When stibnite-type Bi2S3 is calculated with PBE+D3, the electronic permittivity is 14.9. Measurements on it find an electronic permittivity of 10.9 (orthorhombic).
We ran GW (G0W0@r²SCAN) on Ti2GeO6 [#72] and found that its calculated least direct gap is 6.69 eV, its quasiparticle weight at valence top is 0.75, its quasiparticle weight at conduction bottom is 0.75, its calculated band gap with spin-orbit coupling is 6.68 eV and its calculated least direct gap with spin-orbit coupling is 6.68 eV.
When Ti6VMoC4 [#160] is calculated with r²SCAN, the calculated band gap is 0.00 eV.
When F replacing O in Sr2GeO4 [#14] (at (0.14, 0.17, 0.14) on a 4e lattice site) is calculated with r²SCAN with HSE06 band edges, the emission width at 300 K (hole capture at charge -1) is 0.73 eV.
When RhSn2 [#225] (biaxially strained by +2% in the (001) plane) is calculated with PBEsol, the volume is 21.4 Å³ per atom. Experimentally, unstrained RhSn2 (I4/mcm) has a volume of 19.25 Å³/atom (diffraction).
We ran r²SCAN+SOC on positive charge carriers (holes) in Ba2Ta6O15(TeO3)2 [#12] and found that its highest power factor over relaxation time (300 K) is 12 ×10¹⁰ W/(m K² s), its highest power factor over relaxation time (600 K) is 19 ×10¹⁰ W/(m K² s) and its highest power factor over relaxation time (900 K) is 20 ×10¹⁰ W/(m K² s).
We ran r²SCAN on the (010) surface of Ti4Sn [P21/m] and found that its surface energy is 1.70 J/m².
We ran HSE06 on γ-TeO2 and found that its formation energy is -0.94 eV per atom. In the lab, TeO2 (P41212) shows a formation enthalpy of -77.58 kcal/mol (291 K).
We ran r²SCAN on B2 LaZn and found that its plasma frequency is 4.78 eV, its rms Fermi velocity is 4.89 ×10⁵ m/s and its resistivity times mean free path is 12.1 ×10⁻¹⁶ Ω m².
We ran r²SCAN on CsAuCl6 [R-3] (remark: doubtful) and found that its hole mass (harmonic mean over directions) is 4.965 m_e.
When Zr6AgO [#2] is calculated with r²SCAN, the field gradient Vzz (Ag) is 5.91 ×10²¹ V/m², the field gradient's asymmetry (Ag) is 0.27, the field gradient Vzz (O) is 1.43 ×10²¹ V/m², the field gradient's asymmetry (O) is 0.93, the quadrupole coupling size (O) is 0.886 MHz and the highest NQR line (O) is 0.237 MHz.
When Zn4P6ON12 [#217] is calculated with r²SCAN (remark: signs depend on the cell's orientation), the Pockels coefficient (r41) is -1.06 pm/V.